Experimental results

## Mn3NiN (Pm-3m, 5 atoms per cell, diffraction)
Measured results
cell volume: 58.68 Å³

## ThS (Fm-3m, 8 atoms per cell, X-ray diffraction)
Measured results
cell volume: 183.7 Å³

## Mg4Rh7P6 (Im-3m, 34 atoms per cell, X-ray diffraction)
Measured results
cell volume: 482.1 Å³

## PdZr2 (C11b, I4/mmm, 6 atoms per cell)
Measured results
cell volume: 119.8 Å³

## WF6 (Pnma, Z = 4, diffraction)
Measured results
cell volume: 402.1 Å³

## CeAg2Ge2 (I4/mmm, 10 atoms per cell, diffraction)
Measured results
cell volume: 203 Å³

## CdInGaS4 (P3m1, Z = 1, diffraction)
Measured results
cell volume: 168.9 Å³

## TiSe (P63/mmc, 4 atoms per cell, diffraction)
Measured results
cell volume: 68.64 Å³

## GdClO (P4/nmm, Z = 2, powder X-ray diffraction)
Measured results
cell volume: 104.1 Å³

## C8H3B2Br4MnO3 (P-1, Z = 2, 173 K, diffraction)
Measured results
cell volume: 732.3 Å³

## FeSe (B10, P4/nmm, Z = 2)
Measured results
cell volume: 79.01 Å³

## NaVO3 (Pnma, Z = 4, diffraction)
Measured results
cell volume: 276.9 Å³